[r²SCAN] V3Ni10Cu5Pb2 (space group Pmm2): average volume per atom = 13.1 Å^3/atom
[vdW-DF2] Ca2Ir3Si (space group R-3m): average volume per atom = 18.9 Å^3/atom
[SevenNet-l3i5 (machine-learned potential)] Fe3CoB2 (space group Fmm2): average volume per atom = 9.0 Å^3/atom
[r²SCAN] La2Cu2Zn (space group C2/c): average volume per atom = 22.0 Å^3/atom
[r²SCAN] Ba2CaMgN8 (space group C2): average volume per atom = 15.9 Å^3/atom
[vdW-DF3-opt2] SbS (space group P-3m1), +0.5% (0001) biaxial strain: average volume per atom = 25.4 Å^3/atom
[r²SCAN] Ni8IrPt2 (space group P-1): average volume per atom = 11.9 Å^3/atom
[r²SCAN] ZrZn (space group Pm-3m): average volume per atom = 18.4 Å^3/atom; vs lab value: volume 18.56 Å³/atom (diffraction)
[MACE-MPA-0+D3(BJ) (machine-learned potential)] C6H8N10O10 (space group P-1), at 6 GPa: average volume per atom = 8.6 Å^3/atom; vs lab value: C6H8N10O10 (P-1) at ambient pressure: volume 10.11 Å³/atom (173 K, diffraction)
[r²SCAN] KCu4S3 (space group P4/mmm): average volume per atom = 17.3 Å^3/atom
[HSE] InSnSb2 (space group R-3m): average volume per atom = 28.3 Å^3/atom
[mBEEF] Cu3In (space group Fm-3m): average volume per atom = 13.8 Å^3/atom